Computed values

monoclinic C5H11KO8S (space group P21, no. 4) by r2SCAN+rVV10 → number of 3p electrons per potassium atom in filled states 6.0, potassium 3p band centre (filled states only, valence band top at zero) -11.18 eV, number of 1s electrons per hydrogen atom in filled states 0.6, hydrogen 1s band centre (filled states only, valence band top at zero) -5.50 eV, number of 2p electrons per carbon atom in filled states 2.6, carbon 2p band centre (filled states only, valence band top at zero) -5.20 eV
sapphire (Al2O3), defect pair of the O self-interstitial and a C-on-Al substitution by PBE0 → E_b (C_Al⁺¹ + O_i⁺¹ ⇌ (C_Al–O_i)⁺², energy released on pairing) 1.38 eV, E_b (C_Al⁺¹ + O_i⁰ ⇌ (C_Al–O_i)⁺¹, energy released on pairing) 1.04 eV, E_b (C_Al⁺¹ + O_i⁻² ⇌ (C_Al–O_i)⁻¹, energy released on pairing) 3.59 eV, E_b (C_Al⁻¹ + O_i⁻² ⇌ (C_Al–O_i)⁻³, energy released on pairing) 2.50 eV
La3Rh9GeB2 (space group P-3m1) by r²SCAN → bare Drude plasma energy 3.08 eV, lowest unscreened intraband plasma energy over electric-field directions 2.86 eV, lowest-energy plasmon 12.55 eV, solar energy absorption of an opaque layer 47 %, visible light transmission (VLT) through a 10 nm film 20 %, width of the hyperbolic region 0.00 eV
trigonal Li2TiF6 (space group P-31m, no. 162) by r2SCAN-L → V/N 10 Å3/atom; vs measured: Li2TiF6 (P42/mnm): volume 10.64 Å³/atom (diffraction)
monoclinic Ba2Ir3O8 (space group C2/m, no. 12), neutral Ba vacancy defect, 26-atom supercell, elemental reference states by HSE (remark: doubtful: it includes the strain energy of another functional's geometry) → ΔE_f 6.6 eV
α-quartz-type GaAsO4 by r²SCAN → Froehlich coupling parameter of the electron polaron 1.80, polaron binding energy E_pol (electron) 115 meV, polaron mass for electrons 0.60 m₀, mean longitudinal optical phonon energy 62 meV
monoclinic C17H15CdNO6 (space group C2/c, no. 15), pair of N_O and O_N antisite defects, charge: 0 by r2SCAN+rVV10 → defect formation energy E_form of a closely spaced antisite pair 2.81 eV
HfSiO4(101) on top of IrO2(100) by r2SCAN+rVV10 (remark: this method missed its lab check) → film k-value (static, out-of-plane) 11.6
NbCr2/Ge(111) stack by r²SCAN → interfacial energy 0.59 J m⁻²
ZnMoO4 (space group I-4) by r2SCAN+U → V/N 25 Å3/atom; vs measured: ZnMoO4 (P-1): volume 14.27 Å³/atom (diffraction)
triclinic C7H11N3O3 (space group P-1, no. 2) by r2SCAN+rVV10 → H–O nearest-neighbor distance 0.98 angstrom, H–N nearest-neighbor distance 1.03 angstrom, C–H nearest-neighbor distance 1.09 angstrom, O–N nearest-neighbor distance 1.23 angstrom, C–N nearest-neighbor distance 1.32 angstrom, first-neighbor distance r(C–C) 1.41 angstrom
rhombohedral AgIn2H7 (space group R-3m, no. 166) by GGA-PBEsol → V/N 11 Å3/atom
rhombohedral PrMg2Ni9 (space group R-3m, no. 166) by r²SCAN → ΔE_f -0.2 eV per atom
triclinic BaZnP2O7 (space group P-1, no. 2) by B3LYP → theoretical E_g^dir 6.56 eV
orthorhombic Cs2GaSb2 (space group Pnma, no. 62) by r2SCAN+rVV10 → average on-site force constant of Cs 23 N/m, average on-site force constant of Ga 122 N/m, average on-site force constant of Sb 92 N/m
orthorhombic ScBiOS2 (space group Ima2, no. 46) by r²SCAN → lowest Γ-point phonon frequency excluding acoustic modes (imaginary reported as negative) -81.43 cm⁻¹, mean electronic dielectric constant ε_∞ 9.575, n_avg (long-wavelength limit, mean over directions) 3.094